First-principles data

At the PBE0 level, BaAgN (C2/c) (-1.2% uniaxial strain along [010]) shows a calculated lowest direct bandgap of 1.800 eV.

At the r²SCAN level, the cesium lutetium gold antimonide CsLuAu2Sb2 (P-3m1, trigonal) shows a magnetization M of 0.00 Bohr magnetons per atom.

At the r²SCAN+U+rVV10 level, Cs2CrCl4F2 (C2/m, monoclinic) shows an avg. Bader vol. (Cs) of 34.9 Å3, an avg. Bader vol. (Cr) of 7.6 Å3, an avg. Bader vol. (Cl) of 29.5 Å3 and an avg. Bader vol. (F) of 16.1 Å3.

At the r²SCAN+rVV10 level, InS(101) covered by Ti2InN(0001) shows a smallest cross-interface atomic separation of 2.40 Å and an interface dipole of 0.320 eV.

According to r²SCAN, PtGaSi (Cmce) has a G of 59 GPa and an elastic modulus (E) of 157 GPa.

At the r²SCAN level, Mg4In2Ga3 (C2/m) shows an orbital-resolved DOS at E_F for In 5s (eV⁻¹ per In atom) of 0.12, an orbital-resolved DOS at E_F for In 5p (eV⁻¹ per In atom) of 0.38, an orbital-resolved DOS at E_F for Ga 4s (eV⁻¹ per Ga atom) of 0.12 and an orbital-resolved DOS at E_F for Ga 4p (eV⁻¹ per Ga atom) of 0.42.

According to r²SCAN+rVV10, the neptunium tin chloride NpSnCl6 (R-3, rhombohedral) has a magnetization M of 0.38 Bohr magnetons per atom.

At the r²SCAN level, YV(BO3)2 (R-3, rhombohedral) shows an enthalpy of formation of -2.99 eV/atom.

According to GGA-PBEsol, Ti4Ir2Si3Ge (Cm) has a volume of 14.6 A^3/atom.

At the r²SCAN level, SrTaIr2Al (I-4m2) shows a worst-axis ρ_0λ of 18.1 ×10⁻¹⁶ Ω m².

According to HSE06+SOC, electrons in CaPdTeO6 (P-31c) has a thermopower S with 1e+18 carriers/cm³ at room temperature of -788 uV/K, a thermopower S with 1e+19 carriers/cm³ at room temperature of -589 uV/K, a thermopower S with 1e+20 carriers/cm³ at room temperature of -390 uV/K and a thermopower S with 1e+21 carriers/cm³ at room temperature of -189 uV/K.

At the r²SCAN level, intermetallic Ca2Ga3Al (Fmmm, orthorhombic) shows an orbital-resolved DOS at E_F for Ca 3d (eV⁻¹ per Ca atom) of 0.42, an orbital-resolved DOS at E_F for Ga 4s (eV⁻¹ per Ga atom) of 0.005, an orbital-resolved DOS at E_F for Ga 4p (eV⁻¹ per Ga atom) of 0.46 and an orbital-resolved DOS at E_F for Al 3p (eV⁻¹ per Al atom) of 0.43.

At the r²SCAN+U level, SrEuNiO2Br2 (I4mm, tetragonal) shows an effective mass of electrons of 19.00 m_e.

According to r²SCAN, CsRbCl2F8 (I-4, tetragonal) has an EFG V_zz (Cs) of 0.77 ×10²¹ V/m², an EFG asymmetry parameter η at the Cs site of 0.00, a modulus of the cesium nuclear quadrupole coupling e²Qq/h of 0.064 MHz, a highest ν_NQR(Cs) of 0.014 MHz, an EFG V_zz (Rb) of 1.02 ×10²¹ V/m² and an EFG asymmetry parameter η at the Rb site of 0.00.

According to r²SCAN+rVV10, the lanthanum tin sulfide La6SnS5 (C2/m, monoclinic) has a density of states at the Fermi level of 0.43 per eV per atom.

According to HSE06+SOC, mobile electrons in intermetallic Ca3Ga5 (Cmcm, orthorhombic) has a thermopower S with 1e+18 carriers/cm³ at 600 K of 12 uV/K, a thermopower S with 1e+19 carriers/cm³ at 600 K of 12 uV/K and a thermopower S with 1e+20 carriers/cm³ at 600 K of 13 uV/K.

At the r²SCAN+rVV10 level, TiVSe2I2 (Imm2) shows an effective density of states at the valence band edge at room temperature of 2.7e+20 cm⁻³, a valence-band separation E_v1 − E_v2 within the VBM spin channel of 0.22 eV and an energy separation between the spin-up and spin-down valence-band maxima of 0.78 eV.

At the r²SCAN level, intermetallic Ca3AgAu3 (Imm2, orthorhombic) shows an avg. Bader vol. (Ca) of 14.6 Å3, an avg. Bader vol. (Ag) of 27.4 Å3 and an avg. Bader vol. (Au) of 33.7 Å3.

At the HSE level, Pd3GeO8 (R-3m, rhombohedral) shows a calculated direct band gap of 3.05 eV.

According to r²SCANh, NaCeP2Se6 (P21/c) has a m_spin(Ce) of 1.00 μ_B.

According to r²SCAN, beta-molybdenum digermanide (I4/mmm, tetragonal) has a bare intraband plasma frequency ħω_p of 2.21 eV, a lowest bare plasma energy over all polarisations of 2.02 eV, an energy of the lowest-lying plasmon of 20.07 eV, an interband transition threshold of 0.72 eV, a solar absorptance at zero transmittance of 47 % and a T_vis of a 10 nm film of 12 %.

At the r²SCAN level, cubic strontium titanium trioxide (Pm-3m, cubic) shows an enthalpy of formation of -3.45 eV/atom. Measurements on it find a formation enthalpy of -400.9 kcal/mol (298 K).

At the r²SCAN+rVV10 level, the cerium mercury iodide CeHgI6 (P-31m, trigonal) shows an E_hull of 70 meV per atom, an atomization energy per atom of 2.61 eV/atom, a crystallographic density D_x of 5.56 g/cm^3 and a spin-orbit-corrected formation energy per atom of -0.887 eV/atom.

At the vdW-DF-C09 level, Tl2SCl6 (Fm-3m, cubic) shows a min. optical phonon freq. at Γ (imag. as negative) of 42.68 1/cm.

According to r²SCAN, the magnesium zinc phosphide MgZn2P2 (P-3m1, trigonal) has an enthalpy of formation of -0.48 eV/atom.

According to r²SCAN, intermetallic SrLaZnTl (Cmcm, orthorhombic) has a crystallographic density D_x of 6.37 g/cm^3, an energy relative to competing phases of 45 meV per atom, an atomization energy per atom of 2.72 eV/atom and an electronic density of states at the Fermi level N(E_F) of 0.72 per eV per atom.

According to r²SCAN+rVV10 with HSE06 band edges, rhombohedral Al2O3(0001) with an YSF(0001) overlayer has a hole barrier from YSF into Al2O3 of 1.61 eV and an electron barrier from Al2O3 into YSF of -3.06 eV.

At the r²SCAN level, triiron aluminide (Immm, orthorhombic) shows a G of 66.0 GPa, an elastic modulus (E) of 174 GPa, a Poisson's ratio of 0.32, a crystallographic density D_x of 6.62 g/cm^3, a bulk modulus of 158 GPa and a universal anisotropy index (5G_V/G_R + K_V/K_R − 6) of 7.2. Experimentally, Fe3Al (D03, Fm-3m) has a Young's modulus of 141 GPa (298 K). Experimentally, Fe3Al (Fm-3m) has a density of 6.7 g/cm³ and a bulk modulus of 144 GPa (single crystal, single-crystal elastic constants).

At the r²SCAN with HSE06 band edges level, interstitial Cu in cerussite (PbCO3) (Pnma) (in the growth that favours it most) shows a formation energy in the +3 charge state with the Fermi level at the valence band maximum of -2.78 eV, a formation energy in the +2 charge state with the Fermi level at the valence band maximum of -2.53 eV, a formation energy in the +1 charge state with the Fermi level at the valence band maximum of -1.06 eV, a formation energy in the 0 charge state with the Fermi level at the valence band maximum of 3.17 eV and a formation energy in the -1 charge state with the Fermi level at the valence band maximum of 6.77 eV.

According to r²SCAN+rVV10, NbS2Br2 (P-1, triclinic) has an avg. Bader vol. (Nb) of 12.4 Å3, an avg. Bader vol. (S) of 23.3 Å3 and an avg. Bader vol. (Br) of 31.5 Å3.

According to r²SCAN, intermetallic ThPd (Pnma, orthorhombic) has an EFG V_zz (Th) of 21.6 ×10²¹ V/m², an EFG asymmetry parameter η at the Th site of 0.09, a modulus of the thorium nuclear quadrupole coupling e²Qq/h of 1624 MHz, a highest ν_NQR(Th) of 486 MHz, an EFG V_zz (Pd) of 7.23 ×10²¹ V/m² and an EFG asymmetry parameter η at the Pd site of 0.21.

According to r²SCAN, intermetallic Ni6PtGa (P-6m2, hexagonal) has a volume of 11.5 A^3/atom.